- C (Fd-3m, 8 atoms per cell, 303 K, diffraction): cell volume (lab-measured) 45.38 Å³
- YbH2 (Pnma, 12 atoms per cell, diffraction): cell volume (lab-measured) 141.4 Å³
- Fe4N (antiperovskite, Pm-3m, Z = 1, bulk): cell volume (lab-measured) 54.66 Å³
- UPd2Pb (Fm-3m, Z = 4, polycrystal, powder X-ray diffraction): cell volume (lab-measured) 321.4 Å³
- Li2Ca (MgZn2 type (C14), P63/mmc, Z = 4, X-ray diffraction): cell volume (lab-measured) 347.9 Å³
- CuCN7H (P212121, 40 atoms per cell, 293 K, diffraction): cell volume (lab-measured) 489.7 Å³
- Bi (α, rhombohedral, R-3m, 6 atoms per cell, hexagonal axes): cell volume (lab-measured) 212.6 Å³
- NH8CuC3O6 (P-1, Z = 2, 293 K, diffraction): cell volume (lab-measured) 350.3 Å³
- RbAuSe (Cmcm, 12 atoms per cell, diffraction): cell volume (lab-measured) 381.1 Å³
- SiH11C5NO (R-3, hexagonal axes, 342 atoms per cell, 293 K, diffraction): cell volume (lab-measured) 3458 Å³
- BiFeO3 (rhombohedral perovskite, R3c, hexagonal axes, Z = 6, 298 K, X-ray diffraction): cell volume (lab-measured) 368.1 Å³
- Sm2Sn2O7 (cubic pyrochlore, Fd-3m, Z = 8, 5 K, neutron powder diffraction): cell volume (lab-measured) 1157 Å³
- HoRu4B4 (LuRu4B4 type, I41/acd, 72 atoms per cell): cell volume (lab-measured) 829.4 Å³
- CaTcO3 (Pnma, Z = 4, 4 K, diffraction): cell volume (lab-measured) 230.6 Å³
- LaB2C2 (P42/mmc, Z = 2, diffraction): cell volume (lab-measured) 115.7 Å³
- V (bcc, Im-3m, 2 atoms per cell, 298 K): cell volume (lab-measured) 28.09 Å³